Computed values

monoclinic CaInAlCl₂F₄ in C2; DFT-PBEsol (remark: doubtful); average electron effective mass 1.50 m_0
monoclinic FeRh₂Pt₈ in C2/m; DFT-r2SCAN; DOS at E_F 1.02 per eV per atom
orthorhombic Ca₅Sn₂As₆ in Pbam, tin monovacancy (V_Sn); r²SCAN+rVV10 with HSE06 band edges; (2+/0) transition level above the valence band 0.34 eV; (2+/0) transition level below the conduction band 0.46 eV; (0/2-) transition level above the valence band 0.60 eV; (0/2-) transition level below the conduction band 0.20 eV
Pd3Cu in Imm2; DFT-r2SCAN; free-carrier plasma frequency 5.25 eV; root mean square (RMS) electron velocity on the Fermi surface 3.78 ×10⁵ m/s; resistivity–mean free path product (ρλ) 8.39 ×10⁻¹⁶ Ω m²; ħω_p,min 4.89 eV; maximum plasma energy ħω_p 5.75 eV; resistivity scaling figure of merit ρλ for the best axis 6.63 ×10⁻¹⁶ Ω m²
orthorhombic BaMg₂Au in Cmcm; DFT-r2SCAN; nearest-neighbour bond length d(Mg–Au) 2.84 Å; nearest-neighbour bond length d(Ba–Au) 3.31 Å
tetragonal BaZnF₄ (barium zinc fluoride) in I4₁/a; DFT-r2SCAN; distance to the convex hull 47 meV per atom; cohesive energy 4.53 eV/atom; D_calc 4.64 g/cc
BiCuF6 in R-3, (01-12) surface, ending in F over 2 F, from the bulk band edges; DFT-r2SCAN; CBM depth below vacuum 7.38 eV
hexagonal Ti₅Si₃ (0001)/trigonal SnSe₂ (0001) interface; r²SCAN+rVV10 (remark: this method failed a lab check: work of separation); work of separation W_sep 3.41 J/m2
orthorhombic CsCr₃O₈ in Pnma; r²SCAN+U; hole effective mass along [010] 10 m_0
tetragonal ZrPd₂Bi in P4/mmm; DFT-r2SCAN; bare intraband plasma frequency ħω_p 4.88 eV; minimum unscreened plasma energy over polarizations 3.28 eV; energy of the lowest plasmon mode 12.44 eV; percentage of solar radiation absorbed by an opaque slab 44 %; daylight transmittance of a 10 nm film 24 %; hyperbolic window width 0.09 eV
cubic Hf₆AuSn in Pm3̄; DFT-HSE06; mean atomic volume 21.1 Å3/atom
CuCo4AlSe8 in F-43m, at 300 K; DFT-r2SCAN; upper cut-off frequency enclosing 50% of the integrated spectral thermal conductivity κ(ω) 49 cm-1; upper cut-off frequency enclosing 90% of the integrated spectral thermal conductivity κ(ω) 94 cm-1
orthorhombic TiVC₂ in Pmmn, spin-orbit: if heavy; r²SCAN with the coupling to phonons; electronic heat capacity coefficient calculated with r2SCAN, after any correction for spin-orbit interaction 7.23 mJ/(mol K²)
hexagonal SrAl₉ZrO₁₅(BO₃) in P6₃; DFT-r2SCAN; G-modulus 128 GPa; Young's modulus 320 GPa
InNbO4 in Cmcm; DFT-r2SCAN; Bader partial charge averaged over In sites 2.05 e; Bader partial charge averaged over Nb sites 2.72 e; Bader partial charge averaged over O sites -1.19 e
rocksalt strontium polonide; HSE06+SOC; undoped Seebeck coefficient at 900 K in the density-of-states scattering model 177 μV/K
rhombohedral Cu₂Ga₂S₃Se in R3m; HSE06+D3(BJ); calculated E_gap 0.00 eV [experiment: CuGaS1.5Se0.5 (alloy, I-42d): optical gap = 2.14 eV (absorption)]
cubic TaFeCoSi in F4̄3m; PBEsol+DMFT; largest screened d-shell local moment in the paramagnetic phase 0.714 μB; largest instantaneous d-shell moment m_inst 1.768 μB; quasiparticle mass renormalization 2.194
hexagonal ScRuGe in P6̄2m; r²SCAN, from the optical spectrum; Drude plasma frequency 2.86 eV
ZnAs2 in I4122; SCAN; formation enthalpy -0.11 eV/atom [experiment: ZnAs2 (P21/c): formation enthalpy = -73.61 kJ/mol (emf of a molten-salt cell)]
rhombohedral ordered Mg₀.₅Cd₀.₅Se in R3m, holes; r²SCAN+SOC; Seebeck coefficient at 600 K and a carrier concentration of 1e+18 cm⁻³ 615 μV/K; Seebeck coefficient at 600 K and a carrier concentration of 1e+19 cm⁻³ 418 μV/K; Seebeck coefficient at 600 K and a carrier concentration of 1e+20 cm⁻³ 236 μV/K; Seebeck coefficient at 600 K and a carrier concentration of 1e+21 cm⁻³ 96 μV/K
LaCeCu2Si2 in P-3m1, 1 + 1 superlattice; MACE-MPA-0 (machine-learned potential); mean atomic volume 20.7 Å3/atom
Mg3HgSe4 in Pmn21; DFT-r2SCAN; calculated largest energy gap near the Fermi level 2.104 eV; calculated E_gap (HOMO-LUMO) 2.104 eV
P63/mmc Sc2O2S(0001) on P-3m1 La2O3(0001), fit 3; r²SCAN+rVV10; work of separation W_sep 0.799 J/m2; shortest interatomic distance across the interface 2.03 Å; interface dipole potential step ΔV 0.797 eV
cubic Nb₃CrGaN in P2₁3; DFT-r2SCAN; maximum magnetic moment on an individual atom 2.94 μB; magnetisation μ_0M 0.00 T; spin polarization ratio at the Fermi energy (absolute value) 0.00 %; energy by which FM order is favored over the best competing order -51 meV per magnetic atom
cubic Cm₂Tc₂O₇ in Fd3̄m; DFT-HSE06; calculated E_gap 2.77 eV
hexagonal ScAgO₂ in P6₃/mmc, +0.5% isotropic strain within the (0001) plane; DFT-r2SCAN; mean atomic volume 14.0 Å3/atom
SrLaCuSbO6 in Pc; DFT-r2SCAN; net spin moment 0.00 μB/atom
monoclinic Be₂MnI₈ in C2/m; DFT-HSE06; maximum absolute local magnetic moment on Mn (atomic-sphere integration) 4.25 μB; maximum absolute local magnetic moment on I (atomic-sphere integration) 0.12 μB
K2EuO3 in C2/c; DFT-r2SCAN; mean K Bader volume 19.1 Å^3; mean Eu Bader volume 15.0 Å^3; mean O Bader volume 16.7 Å^3
MnGa2S3Te in P1; DFT-r2SCAN; maximum spin magnetic moment on a single atom 4.360 μB
orthorhombic FeNi₇B₄ in Cmm2; DFT (LDA); near-Fermi-level density of states (DOS, window half-width ≈ 0.4 eV) 0.714 states/eV per atom; degree of spin polarisation around E_F -11.92 %; maximum spin magnetic moment on a single atom 1.632 μB